Measured properties

[experimental] NaGdS2 (R-3m, hexagonal axes, 12 atoms per cell, diffraction): volume of the conventional unit cell = 279.2 Å³, or 23.26 Å³ per atom
[experimental] C10H5ClO3 (P-1, 38 atoms per cell, 100 K, diffraction): volume of the conventional unit cell = 417.8 Å³, or 10.99 Å³ per atom
[experimental] CrH12C6N3O12 (R3, hexagonal axes, Z = 3, 293 K, diffraction): volume of the conventional unit cell = 1175 Å³, or 11.52 Å³ per atom
[experimental] ZnH8C3N2O6 (P212121, 80 atoms per cell, 120 K, diffraction): volume of the conventional unit cell = 801.7 Å³, or 10.02 Å³ per atom
[experimental] ZnF2 (P42/mnm, 6 atoms per cell, 293 K, diffraction): volume of the conventional unit cell = 69.33 Å³, or 11.56 Å³ per atom
[experimental] Rb3V2Br9 (P63/mmc, Z = 2): volume of the conventional unit cell = 875 Å³, or 31.25 Å³ per atom
[experimental] VAgHgO4 (C2, Z = 4, 293 K, diffraction): volume of the conventional unit cell = 393.3 Å³, or 14.04 Å³ per atom
[experimental] ZnSiAs2 (chalcopyrite, I-42d, Z = 4, single crystal, 300 K, X-ray Bond method): volume of the conventional unit cell = 342.8 Å³, or 21.43 Å³ per atom
[experimental] K2C6O9NH7S (P-1, 52 atoms per cell, 133 K, diffraction): volume of the conventional unit cell = 613.4 Å³, or 11.80 Å³ per atom
[experimental] EuB6 (CaB6 type, Pm-3m, Z = 1): volume of the conventional unit cell = 73.14 Å³, or 10.45 Å³ per atom
[experimental] Os2B3 (P63/mmc, Z = 2, neutron powder diffraction): volume of the conventional unit cell = 95.05 Å³, or 9.51 Å³ per atom
[experimental] CeFeH8C6N6O4 (Cmcm, 104 atoms per cell, 173 K, diffraction): volume of the conventional unit cell = 1285 Å³, or 12.36 Å³ per atom
[experimental] RhGe (P213, 8 atoms per cell, 295 K, powder X-ray diffraction): volume of the conventional unit cell = 114.7 Å³, or 14.34 Å³ per atom
[experimental] CsGdHgSe3 (Cmcm, Z = 4, 153 K, diffraction): volume of the conventional unit cell = 734 Å³, or 30.58 Å³ per atom
[experimental] C (diamond, Fd-3m, 8 atoms per cell, 298 K, natural specimen, X-ray diffraction): volume of the conventional unit cell = 45.38 Å³, or 5.67 Å³ per atom
[experimental] NdCoAsO (tetragonal ZrCuSiAs type, P4/nmm, Z = 2, 30 K, powder neutron diffraction): volume of the conventional unit cell = 131.8 Å³, or 16.48 Å³ per atom
[experimental] SrB2Ir2 (Fddd, Z = 8, diffraction): volume of the conventional unit cell = 607.8 Å³, or 15.19 Å³ per atom
[experimental] PrPH5CO7 (P-1, Z = 2, 296 K, diffraction): volume of the conventional unit cell = 341.9 Å³, or 11.40 Å³ per atom
[experimental] HfN (NaCl type, Fm-3m, 8 atoms per cell, powder, 302 K, X-ray diffraction): volume of the conventional unit cell = 91.73 Å³, or 11.47 Å³ per atom
[experimental] Ni3Bi2Se2 (C2/m, 28 atoms per cell, diffraction): volume of the conventional unit cell = 542.3 Å³, or 19.37 Å³ per atom
[experimental] PrNiO3 (rhombohedral perovskite, R-3c, hexagonal axes, Z = 6, 873 K, powder diffraction): volume of the conventional unit cell = 339.2 Å³, or 11.31 Å³ per atom
[experimental] La3Mn2Sb3O14 (R-3m, hexagonal axes, Z = 3, 295 K, X-ray powder diffraction): volume of the conventional unit cell = 875.6 Å³, or 13.27 Å³ per atom
[experimental] KCl (B1, Fm-3m, 8 atoms per cell): volume of the conventional unit cell = 249.1 Å³, or 31.13 Å³ per atom
[experimental] Ni3Mo2SeO11 (P-1, Z = 2, 293 K, diffraction): volume of the conventional unit cell = 400.6 Å³, or 11.78 Å³ per atom
[experimental] Ti (α (hcp), P63/mmc, 2 atoms per cell): volume of the conventional unit cell = 35.05 Å³, or 17.52 Å³ per atom
[experimental] ThC (Fm-3m, 8 atoms per cell): volume of the conventional unit cell = 152.6 Å³, or 19.08 Å³ per atom
[experimental] TiO2 (rutile, P42/mnm, 6 atoms per cell): volume of the conventional unit cell = 62.07 Å³, or 10.35 Å³ per atom
[experimental] GeCo2O4 (cubic normal spinel, Fd-3m, Z = 8, powder, x-ray diffraction): volume of the conventional unit cell = 575.7 Å³, or 10.28 Å³ per atom
[experimental] NiP2 (C2/c, 12 atoms per cell, diffraction): volume of the conventional unit cell = 173.9 Å³, or 14.50 Å³ per atom
[experimental] AgGaTe2 (chalcopyrite, I-42d, 16 atoms per cell): volume of the conventional unit cell = 471.3 Å³, or 29.46 Å³ per atom
[experimental] CaF2 (fluorite, Fm-3m, Z = 4, 302 K, x-ray powder diffraction): volume of the conventional unit cell = 163.1 Å³, or 13.59 Å³ per atom
[experimental] NaClO4 (Cmcm, 24 atoms per cell, diffraction): volume of the conventional unit cell = 325.9 Å³, or 13.58 Å³ per atom